Simulation summary

sodium calcium lutetium hydride (NaCaLuH6) [No. 174] ((11-20) plane strained biaxially by +1.6%) was studied in PET-OMat-S+D3(BJ) (machine-learned potential), where its volume per atom equals 10.6 Å^3/atom.
Within MACE-MPA-0 (machine-learned potential), NaLi4NBr2 [No. 166] is found to have a volume per atom of 16.7 Å^3/atom.
barium europium aluminum oxide (Ba2EuAlO5) [No. 4] was studied in r2SCAN, where its volume per atom equals 16.3 Å^3/atom.
yttrium oxide (YO2) [No. 12] was studied in r2SCAN, where its volume per atom equals 12.9 Å^3/atom. As measured, YO2 (P21/c) has a volume of 17.16 Å³/atom (diffraction).